Simulation summary

| Crystal | Symmetry | Theory | Remark | Result | experiment |
|---|---|---|---|---|---|
| CuMn₂(PO₄)₂ | P1̄, no. 2 | r2SCAN+U | - | energy above the convex hull 0.0 meV atom⁻¹; density ρ 3.93 g cm⁻³ | - |
| Ba₃Ga₂As₄ | C2/c, no. 15 | r2SCAN+rVV10 | - | energy above the convex hull 12 meV atom⁻¹; atomization energy per atom 3.85 eV per atom; density ρ 5.28 g cm⁻³ | - |
| AlWReO₈ | P3m1, no. 156 | r2SCAN+rVV10 | - | energy above the convex hull 24 meV atom⁻¹; atomization energy per atom 6.18 eV per atom; density ρ 5.57 g cm⁻³; heat of formation with spin-orbit effects included -2.264 eV per atom | - |
| Fe₂IrBr₈ | Cm, no. 8 | r2SCAN+U+rVV10 | - | energy above the convex hull 98 meV atom⁻¹; density ρ 4.91 g cm⁻³; heat of formation with spin-orbit effects included -0.508 eV per atom | - |
| ordered K₁.₅Na₀.₅CeO₃ | C2/m, no. 12 | r2SCAN meta-GGA | - | energy above the convex hull 0.0 meV atom⁻¹; atomization energy per atom 5.04 eV per atom; density ρ 4.29 g cm⁻³ | - |
| dithallium oxide | R3̄m, no. 166 | r2SCAN+rVV10 | - | energy above the convex hull 0.0 meV atom⁻¹; atomization energy per atom 3.20 eV per atom; density ρ 10.4 g cm⁻³; heat of formation with spin-orbit effects included -0.602 eV per atom | cohesive energy = 2.69 eV per atom (heats of formation), density = 10.36 g/cm³ (rhombohedral), formation enthalpy = -178.7 kJ/mol (298 K) |
| C₅H₈F₄N₂O | C2/c, no. 15 | r2SCAN+rVV10 | - | energy above the convex hull 716 meV atom⁻¹; atomization energy per atom 3.91 eV per atom; density ρ 1.85 g cm⁻³ | - |
| Li₂LaGdF₈ | I4̄, no. 82 | r2SCAN meta-GGA | - | energy above the convex hull 25 meV atom⁻¹; atomization energy per atom 5.52 eV per atom; density ρ 4.91 g cm⁻³ | - |
| RbNa2TmF6 | R3 | r2SCAN meta-GGA | 4f levels left out | energy above the convex hull 58 meV atom⁻¹; density ρ 4.27 g cm⁻³ | - |
| Li₂MgPdO₄ | P2/m, no. 10 | r2SCAN meta-GGA | - | energy above the convex hull 30 meV atom⁻¹; atomization energy per atom 4.34 eV per atom; density ρ 4.73 g cm⁻³ | - |
| LaOS | I4/mmm, no. 139 | r2SCAN meta-GGA | - | energy above the convex hull 38 meV atom⁻¹; atomization energy per atom 6.10 eV per atom; density ρ 5.02 g cm⁻³ | - |
| K₂NiTeO₆ | R3, no. 146 | r2SCAN+U | - | energy above the convex hull 61 meV atom⁻¹; density ρ 4.30 g cm⁻³; heat of formation with spin-orbit effects included -1.349 eV per atom | - |
| Eu₂ScNbO₇ | Imma, no. 74 | r2SCAN meta-GGA | - | energy above the convex hull 7 meV atom⁻¹; atomization energy per atom 6.48 eV per atom; density ρ 6.44 g cm⁻³ | - |
| EuO₂ | C2/m, no. 12 | r2SCAN meta-GGA | - | energy above the convex hull 0.0 meV atom⁻¹; atomization energy per atom 5.27 eV per atom; density ρ 7.43 g cm⁻³ | - |
| Rb₆HgO₄ | P6₃mc, no. 186 | r2SCAN meta-GGA | - | energy above the convex hull 49 meV atom⁻¹; atomization energy per atom 2.54 eV per atom; density ρ 5.13 g cm⁻³; heat of formation with spin-orbit effects included -1.056 eV per atom | - |
| La₂In₃NpTe₆ | C2/m, no. 12 | r2SCAN+rVV10 | - | energy above the convex hull 89 meV atom⁻¹; atomization energy per atom 4.14 eV per atom; density ρ 6.26 g cm⁻³; heat of formation with spin-orbit effects included -1.083 eV per atom | - |
| beryllium telluride | P3̄m1, no. 164 | r2SCAN+rVV10 | - | energy above the convex hull 108 meV atom⁻¹; atomization energy per atom 3.55 eV per atom; density ρ 4.81 g cm⁻³; heat of formation with spin-orbit effects included -0.342 eV per atom | BeTe (F-43m): cohesive energy = 661 kJ/mol (heats of formation); BeTe (zincblende, F-43m): density = 5.09 g/cm³ (calculated (X-ray) density) |
| C₁₃H₁₅N₃O₂ | P2₁/m, no. 11 | r2SCAN+rVV10 | - | energy above the convex hull 215 meV atom⁻¹; atomization energy per atom 4.84 eV per atom; density ρ 1.43 g cm⁻³ | - |
| YCu₂ScTe₄ | P2/m, no. 10 | r2SCAN+rVV10 | - | energy above the convex hull 29 meV atom⁻¹; atomization energy per atom 4.33 eV per atom; density ρ 5.98 g cm⁻³; heat of formation with spin-orbit effects included -0.963 eV per atom | - |
| RbCdBr₂F | P2₁/m, no. 11 | r2SCAN+rVV10 | - | energy above the convex hull 41 meV atom⁻¹; atomization energy per atom 3.05 eV per atom; density ρ 4.61 g cm⁻³ | - |
| LiMnGaF₆ | P3̄1c, no. 163 | r2SCAN+U | - | energy above the convex hull 0.0 meV atom⁻¹; density ρ 4.09 g cm⁻³ | - |
| Sr₃(BH₄)₃(BO₃) | Cmc2₁, no. 36 | r2SCAN meta-GGA | - | energy above the convex hull 0.0 meV atom⁻¹; atomization energy per atom 4.14 eV per atom; density ρ 2.49 g cm⁻³ | - |
| K₂P₃ | Fddd, no. 70 | r2SCAN+rVV10 | - | energy above the convex hull 0.0 meV atom⁻¹; atomization energy per atom 3.06 eV per atom; density ρ 2.03 g cm⁻³ | - |
| TlSnBrF2 | P21/m | r2SCAN+rVV10 | - | energy above the convex hull 33 meV atom⁻¹; atomization energy per atom 3.63 eV per atom; density ρ 6.10 g cm⁻³; heat of formation with spin-orbit effects included -1.775 eV per atom | - |
| indite (iron diindium tetrasulfide) | - | r2SCAN meta-GGA | - | energy above the convex hull 16 meV atom⁻¹; atomization energy per atom 3.73 eV per atom; density ρ 4.56 g cm⁻³ | density = 4.49 g/cm³ (spinel, 298 K) |
| cobalt metagermanate | C2/c, no. 15 | r2SCAN+U | One compound that might be among its lowest competing phases, Co29Ge13O56 (from the Materials Project, space group R3, with 98 atoms in its primitive cell), went uncalculated, so the energy above the hull may be too low | energy above the convex hull 12 meV atom⁻¹ | - |
| Rb₂SrBr₄ | Pbam, no. 55 | r2SCAN+rVV10 | - | energy above the convex hull 12 meV atom⁻¹; atomization energy per atom 3.54 eV per atom; density ρ 3.58 g cm⁻³ | - |
| AcCuZnP₂ | P3m1, no. 156 | r2SCAN meta-GGA | - | energy above the convex hull 15 meV atom⁻¹; atomization energy per atom 3.97 eV per atom; density ρ 6.75 g cm⁻³; heat of formation with spin-orbit effects included -0.836 eV per atom | - |
| K₂Mg(SeO₃)₂ | R3̄m, no. 166 | r2SCAN meta-GGA | - | energy above the convex hull 0.0 meV atom⁻¹; atomization energy per atom 4.04 eV per atom; density ρ 3.62 g cm⁻³ | - |
| Sr₂CuF₆ | I4/mmm, no. 139 | r2SCAN+U | - | energy above the convex hull 74 meV atom⁻¹; density ρ 4.85 g cm⁻³ | Sr2CuF6 (P-4b2): density = 4.36 g/cm³ (X-ray density, X-ray powder diffraction) |
| BaLa₂Ti₃O₁₀ | P2₁/m, no. 11 | r2SCAN meta-GGA | - | energy above the convex hull 0.0 meV atom⁻¹; atomization energy per atom 6.84 eV per atom; density ρ 5.59 g cm⁻³ | - |
| BaZnPuO₅ | C2/c, no. 15 | r2SCAN meta-GGA | - | energy above the convex hull 97 meV atom⁻¹; atomization energy per atom 5.20 eV per atom; density ρ 6.77 g cm⁻³; heat of formation with spin-orbit effects included -2.644 eV per atom | - |